formula, space group, system, functional, remark, low-frequency dielectric constant, lab value
Mg₂SrS₃, "P3̄m1, No. 164", -, DFT (PBEsol), -, 14.8, -
KNiIO₆, "P312, No. 149", -, r2SCAN meta-GGA, -, 7.8, -
BaLa₂ZnS₅, "I4/mcm, No. 140", -, r2SCAN meta-GGA, -, 21.1, -
In₅S₅Br, "Pmn2₁, No. 31", -, r2SCAN meta-GGA, -, 25.8, -
CuCrF₅, "C2/c, No. 15", -, r2SCAN+U and HSE06, -, 7.3, -
RbLu(SO₄)₂, "P2/c, No. 13", -, r2SCAN meta-GGA, -, 6.5, -
CdAlSbS, "R3m, No. 160", -, r2SCAN and r2SCAN+rVV10, -, 10.6, -
Ca₃BPO₃, "P6₃/mmc, No. 194", -, r2SCAN meta-GGA, -, 13.3, -
Zr15VO32, P1, -, r2SCAN+U and HSE06, -, 19.9, -
KAgO2, Cmcm, -, r2SCAN meta-GGA, -, 6.5, -
Cs₂AcLaS₃O, "Pm, No. 6", -, DFT (PBEsol), -, 15.2, -
K2SCl4IBr, I4, -, r2SCAN meta-GGA, -, 10.2, -
Rb₂PbCd₂Se₄, "C2/m, No. 12", -, DFT (PBEsol), -, 20.4, -
NiTa₂O₆, "P321, No. 150", -, "r2SCAN+U, with HSE06's ε∞", -, 34.7, "NiTa2O6 (P42/mnm): static permittivity 25 (ceramic, microwave frequency)"
SnGe₂Si, "I4̄2d, No. 122", -, r2SCAN meta-GGA, -, 16.5, -
Ag₃AsS₄, "P4̄3n, No. 218", -, r2SCAN meta-GGA, has imaginary modes, 13.7, -
rh-In₂O₃, -, under biaxial strain of +0.75% in the (112̄0) plane, r2SCAN meta-GGA, -, 12.3, -
Cs₂GeF₂Cl₄, "I4/mmm, No. 139", -, r2SCAN+D3(BJ)-ATM, -, 5.6, -
Zr3GeO8, I-42m, "+2% biaxial strain in the (110) plane, other dimensions held", r2SCAN meta-GGA, -, 24.8, -
LaRhTe, F-43m, -, r2SCAN and r2SCAN+rVV10, -, 22.1, -
Lu2Cu2O5, Pna21, -, r2SCAN and HSE06, -, 12.1, -
KLiMnO₂, "C2/m, No. 12", -, r2SCAN+U and HSE06, -, 9.5, -
MgTi₄O₈, "P1, No. 1", -, r2SCAN+U and HSE06, -, 21.1, -
GaWMoO₆, "Pc, No. 7", -, r2SCAN+U and HSE06, -, 25.9, -
Sr3Cu2O5, Immm, -, PBEsol+U, -, 15.2, -
Ba₂GdNbO₆ double perovskite, "I4/m, No. 87", -, HSE06+D3, -, 40.0, static permittivity 40 (Hakki-Coleman resonator)
Cu₂ZnSiTeS₃, "P1, No. 1", -, r2SCAN meta-GGA, -, 10.1, -
C₆H₁₅BrN₃NaO₃, "P31c, No. 159", -, r2SCAN and r2SCAN+rVV10, -, 4.1, -
RbHoS₂, "R3̄m, No. 166", -, r2SCAN and r2SCAN+rVV10, -, 10.9, -
ZnSnSbP, "Cc, No. 9", -, r2SCAN and r2SCAN+rVV10, -, 16.0, -
NaLiMg₂B₂N₄, "C222, No. 21", -, DFT (PBEsol), -, 5.5, -
FeSnF6, P-1, -, r2SCAN+U and HSE06, -, 5.4, -